{"compound": "BaIn6Br8", "space_group": "P-3", "method": "r²SCAN+rVV10", "V/N [Å^3/atom]": 33}
{"compound": "NiB (110) surface", "space_group": "I41/amd, #141", "system": "thickness t = 4.1 Å", "measured": "bulk NiB (Cmcm): band gap = 0 eV (metallic, no gap)", "method": "HSEsol", "calculated Eg [eV]": 0.0}
{"compound": "3R-MoS2", "space_group": "R3m, #160", "system": "T = 300 K", "method": "r²SCAN+rVV10", "median vg of heat-carrying phonons along the direction of lowest κ [km/s]": 1.3, "κ-weighted median phonon lifetime for transport along the least conductive direction [ps]": 60}
{"compound": "La2Si2O7", "space_group": "C2/m, #12", "system": "zirconium atom occupying a lanthanum lattice site, growth conditions most conducive to defect formation", "method": "r²SCAN with HSE06 band edges", "remark": "further charges may be stable", "charge-state +1 formation energy (EF at the VB maximum) [eV]": -3.58, "charge-state 0 formation energy (EF at the VB maximum) [eV]": 1.63}
{"compound": "Nb3CuO8", "space_group": "P21/c, #14", "measured": "smallest direct gap = 1.45 eV (powder, optical absorption edge), band gap = 1.3 eV (300 K)", "method": "DFT-HSE06", "calculated smallest valence-to-conduction band separation at the same k-point [eV]": 1.86, "calculated E_gap with SO coupling [eV]": 1.76}
{"compound": "PuBiO4", "space_group": "I41/amd, #141", "method": "r²SCAN+U", "mean Bader charge on bismuth atoms [e]": 2.15, "mean Bader charge on plutonium atoms [e]": 2.55, "mean Bader charge on oxygen atoms [e]": -1.18}
{"compound": "PdSrF5", "space_group": "C2/c, #15", "method": "DFT-r2SCAN", "magnetic moment [μ_B/atom]": 0.0}
{"compound": "SrBa3Sb2O9", "space_group": "P-1, #2", "system": "antisite strontium on the barium sublattice, most favourable growth environment for this defect, position 2i, (x, y, z) = (0.01, 1.0, 0.25)", "method": "r²SCAN with HSE06 band edges", "charge-state 0 formation energy (EF at the VB maximum) [eV]": 0.04, "charge-state -1 formation energy (EF at the VB maximum) [eV]": 5.03, "charge-state -2 formation energy (EF at the VB maximum) [eV]": 8.92}